DD-PBE0 gives silver at the lead position in I4 Na2 Pb1 [Cmmm, no. 65] (1 in 4) a calculated widest gap near the Fermi level of 2.947 eV, a calculated gap between filled and empty levels of 0.994 eV, a net spin moment of the cell of 1 μB and a largest spin moment on one atom of 0.209 μB.
DFT-HSE06 predicts that C1 Cd1 F1 K1 O3 [P6̄c2, no. 188] has a calculated widest gap near the Fermi level of 4.931 eV and a calculated gap between filled and empty levels of 4.931 eV. When C1 Cd1 F1 K1 O3 (P-6m2) is measured, the optical gap is 5.11 eV (powder, diffuse reflectance).
HSE06+D3(BJ) gives Ga8 S2 Se5 Te1 [P1, no. 1] a calculated widest gap near the Fermi level of 1.789 eV and a calculated gap between filled and empty levels of 1.789 eV.
vdW-DF3-opt1 predicts that yttrium at the barium position in rhombohedral Ba₂BiSbO₆ (1 in 8) has a calculated widest gap near the Fermi level of 1.747 eV and a calculated gap between filled and empty levels of 0.000 eV.
DFT-HSE06 predicts that Lu1 N2 Y1 [P3̄m1, no. 164] has a calculated widest gap near the Fermi level of 0.991 eV and a calculated gap between filled and empty levels of 0.991 eV.
DFT-HSE06 predicts that a neutral native lithium interstitial in As1 H1 Li2 Sr1 [Cmcm, no. 63] (40-atom cell) has a calculated widest gap near the Fermi level of 1.805 eV and a calculated gap between filled and empty levels of 0.000 eV.
DFT-HSE06 predicts that pyrochlore indium germanate has a calculated widest gap near the Fermi level of 3.155 eV and a calculated gap between filled and empty levels of 3.155 eV. Experimentally, In2Ge2O7 (C2/m) has a band gap of 4.43 eV.
r2SCAN+D3(BJ) predicts that antimony at the selenium position (site 2 of 3) in α-arsenic triselenide (1 in 24) has a calculated widest gap near the Fermi level of 0.703 eV and a calculated gap between filled and empty levels of 0.703 eV. In the lab, undoped As2Se3 (monoclinic, P21/c) shows an optical gap of 2.0 eV (single crystal, 10 K, direct-transition fit to absorption edge).
r2SCAN+rVV10 gives lutetium at the tin position in alpha-PbO2-type tin dioxide [Pbcn, no. 60] (1 in 8) a calculated widest gap near the Fermi level of 2.284 eV and a calculated gap between filled and empty levels of 0.000 eV. As measured, SnO2 (Pbcn) has a band gap of 3.74 eV (film, optical transmission).
DD-r2SCANH gives Cd8 S3 Se5 [P3m1, no. 156] a calculated widest gap near the Fermi level of 2.075 eV and a calculated gap between filled and empty levels of 2.075 eV.
DFT-PBEsol predicts that tellurium at the phosphorus position (site 4 of 6) in As1 Ga7 P6 [Cm, no. 8] (1 in 12) (remark: doubtful: it relaxed to a cell whose proportions differ from the given one's by over 8%) has a calculated widest gap near the Fermi level of 1.216 eV and a calculated gap between filled and empty levels of 0.000 eV.
DD-r2SCANH predicts that F7 Pb1 Sb1 [P1̄, no. 2] has a calculated widest gap near the Fermi level of 7.587 eV and a calculated gap between filled and empty levels of 7.587 eV.
DFT-HSE06 predicts that Al1 As4 Ga2 In1 [Pmm2, no. 25] has a calculated widest gap near the Fermi level of 1.213 eV and a calculated gap between filled and empty levels of 1.213 eV.
DFT-PBEsol gives Al3 Ga1 In4 P8 [Pm, no. 6] a calculated widest gap near the Fermi level of 1.025 eV and a calculated gap between filled and empty levels of 1.025 eV.
DFT-HSE06 predicts that As substituting for P in Be2PN3 [Cmc21] (1 in 6) has a calculated widest gap near the Fermi level of 6.087 eV and a calculated gap between filled and empty levels of 6.087 eV.
DFT-HSE06 predicts that Al1 O5 Sc1 Ti1 [Cmc2₁, no. 36] has a calculated widest gap near the Fermi level of 5.032 eV and a calculated gap between filled and empty levels of 5.032 eV.